Calculated properties

Formula; Space group; System; Method; Remark; Result; expt.
tetragonal Nd2MoC2; P42/mnm, no. 136; -; r2SCAN; -; "principal component of the electric field gradient at the molybdenum site -8.01 ×10²¹ V/m²; η of the EFG at Mo 0.57; unsigned quadrupole coupling constant (QCC) of Mo 4.26 MHz; highest Mo NQR frequency 1.21 MHz"; -
CdCr2S4 thiospinel; -; -; SCAN; -; spin moment at the Cr site 2.74 μ_B; ordered moment 3 μB (normal cubic spinel, single crystal, for Cr, 2 K, SQUID magnetometry)
ZnIn5S8; F-43m; -; r²SCAN+rVV10; -; "ρ_calc 4.74 g/cc; E_hull (compound itself excluded from the hull) 42 meV atom⁻¹; energy of cohesion 3.58 eV/atom; Fermi-level density of states 0.20 per eV per atom"; -
orthorhombic SiOF2; Pbcm, no. 57; -; r²SCAN+rVV10; -; "bandgap pressure coefficient αP 86.7 meV/GPa; calculated slope of Eg versus the natural logarithm of volume -1.22 eV; calculated direct band gap deformation potential ∂Eg,dir/∂ln V -1.22 eV; K 14.1 GPa"; -
MgZn7O8; P3m1; -; r2SCAN; -; "average linear coefficient of thermal expansion (CTE) at 200 K 2.2 ×10⁻⁶ K⁻¹; average linear coefficient of thermal expansion (CTE) at 300 K 4.0 ×10⁻⁶ K⁻¹; average linear coefficient of thermal expansion (CTE) at 400 K 4.9 ×10⁻⁶ K⁻¹; average linear coefficient of thermal expansion (CTE) at 500 K 5.4 ×10⁻⁶ K⁻¹; average linear coefficient of thermal expansion (CTE) at 700 K 5.9 ×10⁻⁶ K⁻¹; average linear coefficient of thermal expansion (CTE) at 1000 K 6.2 ×10⁻⁶ K⁻¹"; -
MgHg3ZnS5; R3m; -; MACE-MPA-0 (machine-learned potential); -; E_f -0.5 eV/atom; -
rhombohedral Na2BaV2O7; R32, no. 155; -; r2SCAN; -; "energy above the hull (EAH) 80 meV atom⁻¹; energy of cohesion 5.41 eV/atom; ρ_calc 2.82 g/cc"; -
orthorhombic CeNiGa; Pnma, no. 62; -; r2SCAN; -; "largest spin magnetic moment in an atom-centered sphere 0.74 μ_B; E(best non-AM order) − E(best AM order) -3.2 meV per magnetic atom"; -
γ-MgH2; Pbcn; -; r2SCAN; -; "bandgap pressure coefficient αP 22.4 meV/GPa; calculated slope of Eg versus the natural logarithm of volume -1.14 eV; calculated direct band gap deformation potential ∂Eg,dir/∂ln V -0.16 eV; K 51.0 GPa"; bulk modulus 44 GPa (295 K)
tetragonal Sc6MgSn; P4/mmm, no. 123; -; r2SCAN; -; "intraband plasma frequency 2.68 eV; RMS Fermi velocity 3.02 ×10⁵ m/s; resistivity–mean free path product (ρλ) 22.1 ×10⁻¹⁶ Ω m²; lowest plasma frequency ωp 2.36 eV; largest principal plasma frequency 2.83 eV; ρ × λ (best axis) 19.9 ×10⁻¹⁶ Ω m²"; -
monoclinic Sr2CuRuO6; Cm, no. 8; -; r2SCAN; -; "energy above the hull (EAH) 31 meV atom⁻¹; energy of cohesion 4.98 eV/atom; ρ_calc 6.08 g/cc"; -
hexagonal CaZnOS; P63mc, no. 186; V_S, growth conditions giving the lowest defect formation energy; r²SCAN with HSE06 band edges; -; defect formation enthalpy with the Fermi energy at midgap 1.64 eV; -
tetragonal NaCdOF; P4/mmm, no. 123; -; r2SCAN; -; "ρ_calc 5.55 g/cc; energy of cohesion 3.49 eV/atom"; -
Ti5InGa4; P4/mmm; -; r2SCAN; metallic, and in good metals electrons carry most of the heat; "B/G ratio 1.69; longitudinal speed of sound 5.78 km/s; shear sound velocity 3.32 km/s; mean acoustic wave velocity 3.69 km/s; Debye temperature TD 435 K; minimal lattice thermal conductivity (k_min) 1.1 W m⁻¹ K⁻¹"; -
orthorhombic Nb2VRu5; Pbam, no. 55; -; r2SCAN; metallic, and in good metals electrons carry most of the heat; "B/G ratio 2.31; longitudinal speed of sound 6.34 km/s; shear sound velocity 3.33 km/s; mean acoustic wave velocity 3.72 km/s; Debye temperature TD 453 K; minimal lattice thermal conductivity (k_min) 1.2 W m⁻¹ K⁻¹"; -
cubic ThTaN3; -; -; r2SCAN; -; E_f -1.5 eV/atom; -
monoclinic Sn2Pb7Si; Cm, no. 8; external pressure of 2 GPa; r²SCAN+rVV10; -; density of states within about 0.2 eV of the Fermi energy 0.176 states/eV per atom; -
TlTiVF6; C2/c; -; r²SCAN+U; -; "modulus of the Ti atomic spin moment with SO coupling 0.73 μ_B; modulus of the V atomic spin moment with SO coupling 2.27 μ_B"; -
BaAsSe3; P21/c; Sb on Se's site, site 4e at 0.36 0.5 0.27; r²SCAN+rVV10 with HSE06 band edges; further charges may be stable; "no-phonon line energy for hole trapping by the defect in charge state -1 1.25 eV; Franck–Condon shift for hole capture at charge -1 0.27 eV; mean phonon energy of the q → q + 1 hole-capture transition with q = -1 20 meV; PL peak position for radiative hole capture by the -1 charge state 0.98 eV"; -
monoclinic Sr2SiTe2S2; P21/m, no. 11; -; r²SCAN+rVV10; -; "C11 59.8 GPa; C12 24.2 GPa; C13 23.4 GPa; C22 70.7 GPa; C23 20.1 GPa; C33 65.5 GPa"; -
YbFe2P2; I4/mmm; -; r2SCAN; -; "reflectance (λ = 450 nm) 42 %; reflectance (λ = 550 nm) 44 %; reflectance (λ = 633 nm) 47 %; reflectance (λ = 650 nm) 47 %"; -
F-43m CuI(100) on F-43m InAs(100), fit 3; -; -; r²SCAN+rVV10; not checked against measurements; "valence band lineup (film measured from the substrate) 0.83 eV; conduction band lineup (film measured from the substrate) 2.33 eV"; -
triclinic C11H10O2; P-1, no. 2; -; r²SCAN+rVV10; -; "effective electron mass along a direction 2° from [010] 4.2 m₀; me* (12° from [100]) 30 m₀"; -
ZrTi4Mn5; P4/mmm; -; r2SCAN; -; "Zr 4d orbital occupancy per atom 3.3; mean energy of the filled zirconium 4d states measured from the Fermi level -1.85 eV; Ti 3d orbital occupancy per atom 3.0; mean energy of the filled titanium 3d states measured from the Fermi level -1.70 eV; Mn 3d orbital occupancy per atom 5.8; mean energy of the filled manganese 3d states measured from the Fermi level -2.18 eV"; -